First-principles data

When ordered HgTe₀.₂₅S₀.₇₅ (P4̄3m, no. 215) is calculated with PBEsol, the bulk modulus is 54 GPa. When Sr₂Mn₂PdSb₄ (P4mm, no. 99) is calculated with PBE, the density is 6.27 g/cm³, the energy above competing phases is 31 meV/atom, the cohesive energy is 3.36 eV/atom and the states at Fermi level is 0.48 per eV per atom. When SiOS (P2₁2₁2₁, no. 19) is calculated with r²SCAN, the density is 2.37 g/cm³, the energy above competing phases is 89 meV/atom and the cohesive energy is 5.29 eV/atom. We ran r²SCAN on Mn2O(PO4) (C2/c) and found that its density is 4.01 g/cm³ and its cohesive energy is 5.25 eV/atom. When molybdenum (Mo) (-1.6% (001) biaxial strain) is calculated with r²SCAN, the resistivity from phonons at 300 K (in the basal plane) is 5.061 μΩ cm, the resistivity from phonons at 300 K (along c) is 5.113 μΩ cm, the electron-phonon coupling constant λ is 0.419 and the electrons' mean free path at 300 K is 13.51 nm. Experiment gives unstrained Mo (Im-3m) a resistivity of 5.2 μΩ cm (293 K) and a resistivity of 5.2 μΩ cm (bulk). Experiment gives unstrained Mo (bcc, Im-3m) an electron–phonon coupling constant of 0.41. We ran a learned potential, quasi-harmonic to first order, on a structure that the potential relaxed and DFT didn't on MoFe₂B₂ (Pmc2₁, no. 26) and found that its mean linear thermal expansion at 300 K by a learned potential is 6.5 10⁻⁶/K, its mean linear thermal expansion from 300 to 1000 K by a learned potential is 7.7 10⁻⁶/K, its mean Grüneisen parameter at 300 K by a learned potential is 1.42, its thermal pressure coefficient at 300 K by a learned potential is 4.77 MPa/K, its thermal expansion along a at 300 K by a learned potential is 7.9 10⁻⁶/K and its thermal expansion along b at 300 K by a learned potential is 5.6 10⁻⁶/K. We ran r²SCAN on Ni₃Be₂Si₄ (Pnnm, no. 58) and found that its calculated band gap is 0.0 eV. When scandium monosulphide (ScS) (P6₃/mmc, no. 194) is calculated with PBE, the density is 3.53 g/cm³, the cohesive energy is 5.44 eV/atom and the states at Fermi level is 0.62 per eV per atom. Experiment gives ScS (NaCl type, Fm-3m) a density of 3.66 g/cm³ (298 K). We ran PBEsol on InGa₂P₃ (I4̄m2, no. 119) and found that its hole mass (harmonic mean over directions) is 0.181 m_e, its shear modulus (Hill average) is 43.92 GPa, its Young's modulus (Hill average) is 110.9 GPa, its elastic constant C11 is 144.5 GPa and its elastic constant C12 is 30.04 GPa. When β-beryllium monoxide (-1% (001) biaxial strain) is calculated with PBEsol, the static dielectric constant is 7. In experiments on unstrained BeO (P63mc), the static permittivity is 6.7 (at 10 GHz). We ran r²SCAN on LiTa4C5 (I4/m) and found that its magnetic moment is 0.0 μB per atom. We ran PBEsol on ScInAlN₃ (P3m1, no. 156) (under uniaxial strain of +3% in the [0001] direction) and found that its lowest optical phonon at the zone centre (negative if imaginary) is 117.7 cm⁻¹. When CaGeH (R3̄m, no. 166) is calculated with linear response in PBEsol, the electron-phonon coupling λ is 0.31. We ran PET-OMAD-S (machine-learned potential) on In₂NP (P4̄m2, no. 115) and found that its shear modulus (Hill average) is 39.25 GPa, its Young's modulus (Hill average) is 103.0 GPa, its elastic constant C11 is 170.2 GPa, its elastic constant C12 is 36.14 GPa, its elastic constant C13 is 70.47 GPa and its elastic constant C33 is 125.4 GPa. When Ni₂VSe₄ (Cm, no. 8) (double counting: fixed, kelvin: 600) is calculated with PBEsol+DMFT at 600 K with a fixed double counting, paramagnetic, the paramagnet's gap by DMFT is 0.0 eV, the mass enhancement by DMFT is 1.9, the electronic heat capacity coefficient γ by DMFT, per formula unit is 30.5 mJ/(mol K²), the paramagnet's largest lasting local moment along one axis by DMFT is 1.1 μB and the largest instantaneous local moment along one axis by DMFT is 2.11 μB. We ran r²SCAN, of the electrons alone, at long wavelengths on Ba₃In₂N₄ (Pnna, no. 52) and found that its refractive index is 2.590 and its birefringence is 0.149. We ran r²SCAN on Nb₆SnTe (Pm3̄, no. 200) and found that its calculated band gap is 0.0 eV. We ran r²SCAN on Na₃BiO₃ (I4̄3m, no. 217) and found that its density is 4.88 g/cm³, its energy above competing phases is -78 meV/atom and its cohesive energy is 3.57 eV/atom. When the (1 1 1) facet of BaLaIr₄ (F4̄3m, no. 216) is calculated with PBE, the surface energy is 1.1 J/m². When V₂B₂As (P6̄m2, no. 187) is calculated with PBE, the volume is 11 Å³ per atom. We ran r²SCAN with independent particles and r²SCAN's gap, where absorption reaches 1 per μm on 2H-strontium nickelate (remark: by direct transitions alone, 0.45 eV above the indirect gap) and found that its photon energy at which absorption reaches 1 per μm is 2.12 eV. We ran LDA on Ca2PI (R-3m) and found that its volume is 27 Å³ per atom. When it is measured, the volume is 29.75 Å³/atom (diffraction). When WSe₂ containing 10^20.7 Nb atoms/cm³, grown at 1100 °C and anion richness 0.7 (0 = anion-poor, 1 = anion-rich) is calculated with VASP (PBEsol with hybrid band edges) (remark: an upper limit), the log10 of the compensating charge per cm³ is 12. When cubic BAs (F-43m) (+3.6% uniaxial strain along [111]) is calculated with GFN1-xTB (tight binding), the lowest optical phonon at the zone centre (negative if imaginary) is 650.7 cm⁻¹. When La₃Rh₅B₃ (Pmm2, no. 25) is calculated with r²SCAN, the formation energy is -0.7 eV per atom. We ran r²SCAN+rVV10 on BaPbGeI4 (P2/m) and found that its density is 4.71 g/cm³, its energy above competing phases is 315 meV/atom, its cohesive energy is 3.07 eV/atom and its states at Fermi level is 0.07 per eV per atom. When ordered Sc₀.₅Ga₀.₅N (Pmc2₁, no. 26) is calculated with r²SCAN+rVV10 (remark: without LO-TO splitting), the highest zone-center phonon is 678 cm⁻¹. When Zn₂(OH)₄·5H₂O (P1, no. 1) is calculated with r²SCAN+rVV10, the density is 2.44 g/cm³, the energy above competing phases is 27 meV/atom and the cohesive energy is 3.60 eV/atom. When BaCu2GeS4 (I-42m) is calculated with HSE06, the calculated least direct gap is 1.95 eV. When BaCu2GeS4 (P3121) is measured, the band gap is 2.49 eV (UV-vis diffuse reflectance). When Ta₃TeSe₅ (P3m1, no. 156) is calculated with r²SCAN+rVV10, the highest plasma frequency of any direction is 4.95 eV and the mean plasma frequency within the layers is 4.95 eV. We ran r²SCAN on KCuTi₂Se₄ (R3̄m, no. 166) and found that its volume is 21 Å³ per atom. When rhombohedral tetraaluminium tricarbide (R3̄m, no. 166) (under uniaxial strain of +1.6% in the [0001] direction) is calculated with LDA, the volume is 11 Å³ per atom. Experiment gives unstrained Al4C3 (R-3m) a volume of 11.42 Å³/atom (diffraction).